DFT-HSE06 gives Al on Sn's site in Cu2CdSnTeSe3 [Cm] a trap level E_t − E_v (0/1−) of 0.04 eV and a trap depth E_c − E_t (0/1−) of 0.56 eV.
r2SCAN+rVV10 gives Ca3GaBi3 [Pnma] a N(E_F) with SOC of 0.08 per eV per atom.
DFT-HSE06 predicts that K6CuSi2O8 [P-1] has a theoretical lowest direct bandgap of 3.81 eV.
r2SCAN+rVV10 predicts that Ba2CaPd3Sb4 [P-4m2] has a ħω_p of 2.98 eV, a root mean square (RMS) electron velocity on the Fermi surface of 4.53 ×10⁵ m/s, a bulk resistivity × electron mean free path of 26.4 ×10⁻¹⁶ Ω m², a minimum plasma frequency of 1.63 eV, a maximum Drude plasma frequency of 3.47 eV and a ρλ along the most favorable axis of 20.0 ×10⁻¹⁶ Ω m².
r2SCAN with HSE06 band edges predicts that a H interstitial in Ca2NF [Fd-3m] has a trap level E_t − E_v (1+/1−) of 1.35 eV and a trap depth E_c − E_t (1+/1−) of 1.65 eV.
DFT-r2SCAN gives Ba7Ti2Ta4O21 [R-3m] (at 600 K) a median free path ℓ of the phonons that carry heat of 9.3 nm, a median speed of heat-carrying phonons of 2.5 km s⁻¹ and a thermal-conductivity-weighted median phonon lifetime of 3.7 ps.
r2SCAN+rVV10 predicts that Ba2CeCdSe5 [Cmc21] has an average Ba Bader charge of 1.46 e, an average Ce Bader charge of 1.84 e, an average Cd Bader charge of 0.73 e and an average Se Bader charge of -1.10 e.
DFT-r2SCAN gives Dy6IrO12 [R-3] an enthalpy of formation of -3.29 eV atom⁻¹.
r2SCAN+rVV10 predicts that YbCd(OH)2Br2 [P3m1] has a theoretical band-gap energy of 0.00 eV.
DFT-r2SCAN gives YNb3O6 [P63/mcm] a calculated density of 6.03 g/cm³, a decomposition energy (negative if stable) of -27 meV per atom and an atomization energy per atom of 7.04 eV atom⁻¹.
r2SCAN+rVV10 predicts that Y6Sb3As2Te [C2/m] has a Fermi-level DOS projected onto Te 5p orbitals (per eV per Te atom) of 0.047.
DFT-HSE06 gives Ca3Fe4P4 [I-43m] a theoretical band-gap energy of 1.05 eV.
r2SCAN+U+rVV10 predicts that RbHg2MnCl8 [P-1] has an energy separation to the next valence band of the same spin of 0.14 eV.
r2SCAN+rVV10 predicts that Ni3PdSb3 [C2/c] has a net spin moment of 0.00 μB per atom.
revPBE gives Mn3Sn [P63/mmc] a volume per atom of 15.2 A^3/atom. As measured, it has a volume of 15.77 Å³/atom (diffraction).
DFT-r2SCAN predicts that Nb10Ga6C [P-31m] has a one-dimensional r.m.s. amplitude of vibration of niobium atoms at 0 K of 0.034 angstrom, a one-dimensional r.m.s. amplitude of vibration of gallium atoms at 0 K of 0.038 angstrom and a one-dimensional r.m.s. amplitude of vibration of carbon atoms at 0 K of 0.055 angstrom.
DFT-HSE06 predicts that LaPdBi [P63/mmc] has a theoretical band-gap energy of 0.00 eV. As measured, LaPdBi (F-43m) has a band gap of 0.05 eV (polycrystal, Arrhenius slope of high-temperature resistivity).
DFT-r2SCAN predicts that cubic perovskite BaRuO3 [Pm-3m] (at 300 K) has a 3rd-order/2nd-order force ratio in percent for thermal displacements with classical statistics of 19, a percentage of the inverse lifetime of heat-carrying phonons due to four-phonon collisions of 9 and a Wigner coherence term as a percentage of total κ_L of 4.
SCAN gives chalcopyrite MgSiAs2 [I-42d] (+2.25% shear strain between [100] and [001]) a theoretical minimum direct band gap of 1.457 eV. Experimentally, unstrained MgSiAs2 (I-42d) has an optical gap of 1.83 eV (at an unstated temperature).
r2SCAN+SOC predicts that LuScAu2O6 [P2/m] ((100) biaxial strain, ε = +4.5%) has a volume per atom of 14.3 A^3/atom.
DFT-r2SCAN predicts that amorphous SiYOx (Si:Y = 90:10) (remark: a learned potential made the glass) has a formation energy E_f of -2.977 eV atom⁻¹.
DFT-r2SCAN gives Ho5CuS4 [C2/m] a calculated density of 8.04 g/cm³, a decomposition energy (negative if stable) of 18 meV per atom and a N(E_F) of 0.41 per eV per atom.
DFT-HSE06 gives Cs4CmO5 [I4] a theoretical lowest direct bandgap of 0.98 eV.
r2SCAN with HSE06 band edges predicts that Tb at the Sc position in orthorhombic Sc2Mo3O12 (in the growth environment that most promotes this defect) (remark: further charges may be stable) has a formation energy (E_F = E_g/2) of 0.20 eV.
DFT (LDA) predicts that Cu2GaBSe4 [Ama2] has a N(E) within ~0.4 eV of E_F of 0.116 states/eV per atom.
HSE06 + SOC predicts that holes in Ti2FePtSb2 [I-42d] has a 900 K Seebeck coefficient when doped to 1e+18 carriers per cubic centimeter of 820 uV/K, a 900 K Seebeck coefficient when doped to 1e+19 carriers per cubic centimeter of 627 uV/K, a 900 K Seebeck coefficient when doped to 1e+20 carriers per cubic centimeter of 430 uV/K and a 900 K Seebeck coefficient when doped to 1e+21 carriers per cubic centimeter of 238 uV/K.
r2SCAN+rVV10 gives C30H18N4 [P-1] an energy above the hull (EAH) of 251 meV per atom, an atomization energy per atom of 5.52 eV atom⁻¹ and a calculated density of 1.41 g/cm³.
rev-vdW-DF2 predicts that Ti2In2N [R-3m] has an enthalpy of formation of -0.93 eV atom⁻¹.
r2SCAN+U gives KCrF3 [C2/m] a u_rms(F) along a at 298 K of 0.151 angstrom, an rms displacement of F along the b axis at 298 K of 0.158 angstrom and a r.m.s. amplitude of thermal vibration of F along the c-axis at T = 298 K of 0.151 angstrom.
DFT-r2SCAN gives SrNiPtSi2 [I-4m2] an enthalpy of formation of -0.74 eV atom⁻¹.
r2SCAN + SOC gives KCaI3 [Cmcm] a magnitude of the valence-band spin splitting of 0.00 meV, an α (VB spin splitting) of 0.00 eV Å, a SOC-induced conduction-band spin splitting of 0.00 meV and a conduction-band spin-splitting coefficient α of 0.00 eV Å.
r2SCAN+rVV10 gives SbAsTeSe2 [R3m] an energy above the hull (EAH) of 6 meV per atom, an atomization energy per atom of 2.92 eV atom⁻¹, a calculated density of 5.97 g/cm³ and a formation enthalpy with spin-orbit coupling of -0.158 eV atom⁻¹.